Within DFT-HSE06, ordered HfTaSeTe0.5S2.5 (Cm) (remark: doubtful: it includes the strain energy of another functional's geometry) is found to have a formation energy per atom of -1.2 eV/atom.
CH5PO3N2 (P-1) was studied in r2SCAN+rVV10, where its conduction-band effective mass equals 2.50 m0.
Within DFT-r2SCAN, AgBa2NaO4 (P4/mmm) (at T = 300 K) is found to have a lattice contribution to the thermal conductivity of 4.4 W m-1 K-1, a κ_L (isotopically pure) of 4.5 W m-1 K-1, a κ_L at 100 nm grain size of 3.4 W m-1 K-1, a phonon thermal diffusivity of 2.1 mm²/s, a ρc_v of 2.15 MJ/(m³ K) and a heat-capacity-weighted phonon–phonon linewidth in per cent of frequency of 2.7.
Bi2BrO4Tb (P4/mmm) was studied in DFT-r2SCAN, where its average phonon frequency of the Tb atoms equals 130 1/cm, its average phonon frequency of the Bi atoms equals 114 1/cm, its average phonon frequency of the O atoms equals 392 1/cm and its average phonon frequency of the Br atoms equals 83 1/cm.
When Ni(OH)2 (β, P-3m1) is measured, the density is 3850 kg/m³. Within r2SCAN+U, Ni(OH)2 (Cm) is found to have an E_hull of 0.0 meV atom⁻¹ and a volumetric mass density of 4.10 g/cm3.
Within LAK, Br6LuRb3 (R-3) (remark: doubtful: it includes the strain energy of another functional's geometry) is found to have a formation energy per atom of -2.2 eV/atom.
H_i in ordered Mg0.25Cd0.75Se (P-43m) was studied in r2SCAN+rVV10 with HSE06 band edges, where its (+/−) thermodynamic transition level above the valence band edge equals 1.64 eV and its (+/−) thermodynamic transition level below the conduction band edge equals 0.40 eV.
Within r2SCAN+U+rVV10, C6H10CoO6 (C2/c) is found to have a conduction-band effective mass of 14.00 m0.
Cu2In3Mg3Rh (P-62m) was studied in DFT-r2SCAN (remark: metallic, and in good metals electrons carry most of the heat), where its B/G equals 2.41, its v_l equals 4.21 km/s, its shear-wave speed c_s equals 2.18 km/s, its mean sound velocity v_m equals 2.44 km/s, its Debye temperature θ_D equals 277 K and its minimum lattice contribution to the thermal conductivity equals 0.70 W m-1 K-1.
Within DD-RSH-CAM, Ca on Mo's site in scheelite-type CaMoO4 (I41/a) is found to have a (−/2−) thermodynamic transition level above the valence band edge of 4.00 eV, a (−/2−) thermodynamic transition level below the conduction band edge of 2.81 eV, a (2−/3−) thermodynamic transition level above the valence band edge of 4.31 eV, a (2−/3−) thermodynamic transition level below the conduction band edge of 2.50 eV, a (3−/4−) thermodynamic transition level above the valence band edge of 4.38 eV and a (3−/4−) thermodynamic transition level below the conduction band edge of 2.42 eV.
W3S7 (P2) was studied in r2SCAN+rVV10, where its theoretical energy band gap equals 0.8 eV.
Within r2SCAN+U, BiCrNiO5 (P-1) is found to have a B/G of 1.80, a v_l of 4.36 km/s, a shear-wave speed c_s of 2.47 km/s, a mean sound velocity v_m of 2.74 km/s, a Debye temperature θ_D of 347 K and a minimum lattice contribution to the thermal conductivity of 0.93 W m-1 K-1.
Within DFT-PBEsol, CrNi6W (Pmm2) (+2% axial strain along [010] at fixed cross-section) is found to have a DOS within ~0.4 eV of E_F of 0.981 states/eV per atom, a largest local magnetic moment (spin contribution) of 1.569 Bohr magnetons, an E_strain of 5.497 meV atom⁻¹ and a uniaxial normal stress (compression negative) of 7.572 GPa.
Within r2SCAN+rVV10, AuCl2Cs3 (I4/mmm) is found to have a conduction-band effective mass of 0.45 m0.
BiNO5Pb (Cm) was studied in r2SCAN+rVV10, where its E_hull equals 0.0 meV atom⁻¹, its crystal binding energy relative to isolated atoms equals 4.11 eV/atom, its volumetric mass density equals 7.41 g/cm3 and its SOC-corrected formation energy equals -0.928 eV/atom.
Within DFT-HSE06, IrScSi3 (I4mm) is found to have a frequency of the lowest Γ-point optical mode (negative values denote imaginary frequencies) of 93.96 1/cm.
Within DFT-r2SCAN, Li3CuB3O7 (P-1) is found to have a single-crystal elastic constant C45 of 13.1 GPa, a single-crystal elastic constant C46 of -4.3 GPa and a single-crystal elastic constant C56 of -2.2 GPa.
Within DFT-r2SCAN, LiMn2 (I4/mmm) is found to have a maximum on-site magnetic moment of 3.98 Bohr magnetons, a saturation magnetisation μ_0M_s of 0.00 T, an abs(P(E_F)) of 0.00 % and an energy of the lowest non-ferromagnetic order relative to the ferromagnetic state of -289 meV per magnetic atom.
Within DFT-r2SCAN, the (110) surface of C15 Co2Hf is found to have a surface energy σ of 2.6 J/m².
Within r2SCAN+D3(BJ)-ATM, Al4AuCa2Pt5 (Cmmm) is found to have a formation energy per atom of -1.0 eV/atom.
AsSeTe (C2/m) was studied in r2SCAN+rVV10, harmonic (remark: relaxed again to a volume 9% larger than its try's), where its lowest Γ-point optical phonon frequency (r2SCAN, negative if imaginary) equals -45 1/cm, its r2SCAN maximum zone-center phonon frequency without the nonanalytic correction equals 276 1/cm, its lowest cell-doubling phonon frequency (r2SCAN, negative if imaginary) equals -53 1/cm, its most negative vibrational frequency with the r2SCAN meta-GGA (0 if all frequencies are real) equals -53 1/cm and its maximum phonon frequency (r2SCAN) equals 281 1/cm.
As measured, GeTe (distorted rock salt, R3m) has a band gap of 0.6 eV. Within HSE06 with spin-orbit coupling, germanium telluride (P6_3mc) is found to have a theoretical energy band gap of 1.0 eV.
Ni2Cu3 (P-3m1) was studied in DFT-r2SCAN (remark: the magnetic order is undecided), where its net spin moment equals 0.0 Bohr magnetons per atom.
Within DFT-r2SCAN, F5Fr4K (I4/m) is found to have a potassium 3p occupation number per atom of 6.0, an occupied K 3p band centre relative to the VBM of -10.56 eV, a fluorine 2p occupation number per atom of 5.8 and an occupied F 2p band centre relative to the VBM of -0.59 eV.